Calculated properties

[DFT-r2SCAN] GdPPd [No. 194]: P 3p PDOS per atom integrated over occupied states = 3.9, normalized first moment of the occupied P 3p projected density of states about EF = -3.73 eV
[DFT-r2SCAN] Ba6Ni3O11 [No. 71]: bulk modulus K = 95 GPa
[DFT-r2SCAN] O9P2Ti2 [No. 12]: splitting of the top two valence bands = 0.01 eV
[v2-sregTM] ReTa4 [No. 87], at 10 GPa: electronic DOS in a window of about ±0.2 eV centered on the Fermi energy = 0.763 states/eV per atom
[PET-OMat-S (machine-learned potential)] Fe3Ta2Zr [No. 123], -1.2% biaxial strain in the (001) plane: volume = 14.7 Å^3/atom
[r²SCAN+rVV10 shifted to the HSE06 gap] AlPSe2S2 [P1]: n(589 nm) at 30° from c = 2.45, principal refractive index at 589 nm (47° from a) = 2.53, principal refractive index at 589 nm (43° from a) = 2.55
[r²SCAN+rVV10] IrTe2–single-layer arsenene interface: work of separation without relaxation = 0.384 J/m^2, interfacial spacing = 3.092 Å, contact work function = 5.138 eV, vacuum-level shift ΔE_vac upon sheet adsorption = -0.614 eV
[DFT-r2SCAN] GaNi14Zn [No. 38]: nearest-neighbour Ni–Ga distance = 2.46 Å, closest Ni–Ni contact distance = 2.46 Å, nearest-neighbour Ni–Zn distance = 2.47 Å
[DFT-PBEsol] NaLiTa2S4 [P-3m1], -1.5% biaxial strain in the (0001) plane (remark: without LO-TO splitting): highest optical phonon frequency at Γ = 442 cm⁻¹
[r²SCAN + spin-orbit coupling] CrMo2Rh9 [No. 123]: magnetic polarization J (spin only) = 0.19 T
[DFT-r2SCAN] CuPt2Sn4 [No. 166]: absorption cross section per unit volume of a small sphere in water from 400 to 700 nm = 14 μm²/μm³, absorption cross section per unit volume of a small sphere in water from 700 to 1350 nm = 4.1 μm²/μm³
[DFT-r2SCAN] Ga2Mn3SiTb3 [No. 189]: volume = 20.2 Å^3/atom; vs expt.: volume 20.09 Å³/atom (diffraction)
[DFT-r2SCAN] Al2Ge2Sr [No. 139]: interband ε2 at 3 eV = 30, interband ε2 at 5 eV = 8.9
[DFT-HSE06] 4H-CSi [No. 186], complex formed by a Si-site vacancy and Ti on the Si site (VSi–TiSi) (remark: Ti_Si–v_Si(-1) can rearrange into a lower defect; Ti_Si–v_Si can rearrange into a lower defect; another spin is within 0.1 eV): total spin moment for q = -1 = 3 μ_B
[DFT-r2SCAN] AgIn6Sr [No. 123]: lightness (L*) = 84, CIELAB a* = 1, colour coordinate b* = -3, C* value in CIELAB color space = 3
[DFT-r2SCAN] HgMg7S6Se2 [No. 156]: calculated minimum vertical band gap = 1.789 eV